Calculated properties

PET-OMat-S (machine-learned potential) predicts that Ag2CdSnSTe3 [Cm] (-1% uniaxial strain along [010]) (remark: without LO-TO splitting) has a highest Γ-point phonon frequency of 272 cm⁻¹. r2SCAN+D3(BJ) gives HfW2O8 [P-3m1] (-2% biaxial strain in the (0001) plane) a theoretical energy band gap of 4.04 eV. r2SCAN+rVV10 gives RbBrCl6 [C2/m] a theoretical energy band gap of 2.12 eV. RPBE gives SrRh6As4 [P-6m2] (compare: mixture) a V_0 (RPBE) of 16.50 A^3/atom and a ΔE_f (RPBE) of -0.563 eV per atom. When it is measured, the volume is 15.66 Å³/atom (diffraction). HSE06 predicts that Ac2NOBr [P3m1] has a theoretical energy band gap of 2.60 eV. r²SCAN predicts that Zr5AlSb2 [I4/mcm] has a perceptual lightness L* of 73, an a* of 0.00, a CIELAB b* of 5 and a colour coordinate C* (CIELAB) of 5. r2SCAN+rVV10 gives HgGeTe [P3m1] a formation energy of 0.02 eV per atom. r2SCAN with HSE06 band edges gives the magnesium vacancy in Mg2SnSiP4 [I-4] (2c site (0, 0.5, 0.25), most favorable growth conditions for this defect) (remark: further charges may be stable) a formation energy in the -2 charge state with the Fermi level at the valence band maximum of 4.87 eV. r²SCAN predicts that Ga2SiSe [I-42d] ((100) in-plane biaxial strain of -0.5%) has a mean atomic volume of 23.0 A^3/atom. r²SCAN gives LaY5Rh6 [Immm] an ε_2^inter(3 eV) of 11 and an ε_2^inter(5 eV) of 8.3. r2SCAN with HSE06 band edges gives a boron-on-aluminum antisite defect in Ba3Al(BO3)3 [R-3] (3a (0, 0, 0), allowed μ_i giving the lowest defect ΔH_f) (remark: further charges may be stable) a formation energy in the 0 charge state with the Fermi level at the valence band maximum of 2.69 eV, a formation energy in the -1 charge state with the Fermi level at the valence band maximum of 7.94 eV, a formation energy in the -2 charge state with the Fermi level at the valence band maximum of 13.41 eV, a formation energy in the -3 charge state with the Fermi level at the valence band maximum of 19.36 eV and a formation energy in the -4 charge state with the Fermi level at the valence band maximum of 25.86 eV. r2SCAN+rVV10 gives InSiAs [Imm2] a hull distance of 93 meV atom⁻¹, a cohesive energy of 3.66 eV per atom and a mass density of 4.80 g cm⁻³. r²SCAN predicts that LaMg3P3 [P63/mmc] has a formation energy of -1.09 eV per atom. HSE06 gives AlS [C2/m] a theoretical direct gap E_g^dir of 3.40 eV and a theoretical band gap with SOC of 2.53 eV. r2SCAN+rVV10 predicts that BaLaSe2 [P63/mmc] has a perceptual lightness L* of 38, an a* of 4, a CIELAB b* of -4 and a colour coordinate C* (CIELAB) of 6. MACE-MPA-0 (machine-learned potential) predicts that Sn4S2SeTe [R3m] has a lowest zone-center optical phonon frequency (negative if imaginary) of -36.81 cm⁻¹.